Laboratory data

composition	unit cell volume (experimental)
HgI (I4/mmm, 8 atoms per cell, single crystal, 150 K, single-crystal X-ray diffraction)	279.4 Å³, or 34.92 Å³ per atom
UO2 (Fm-3m, 12 atoms per cell, X-ray diffraction)	163.9 Å³, or 13.66 Å³ per atom
LaF3 (tysonite type, P-3c1, 24 atoms per cell, powder, Guinier X-ray diffraction)	328.7 Å³, or 13.70 Å³ per atom
Cu2NiSn (alloy, Fm-3m, Z = 4, powder X-ray diffraction)	212.5 Å³, or 13.28 Å³ per atom
K3As (P63/mmc, Z = 2, diffraction)	296 Å³, or 36.99 Å³ per atom
CeN (NaCl type, Fm-3m, 8 atoms per cell, structure type probable)	125.8 Å³, or 15.72 Å³ per atom
LaOFeAs (tetragonal, ZrCuSiAs type, P4/nmm, Z = 2, powder, 300 K, XRD Rietveld)	141.9 Å³, or 17.74 Å³ per atom
Rb2PdCl4 (tetragonal, P4/mmm, 7 atoms per cell)	226.7 Å³, or 32.39 Å³ per atom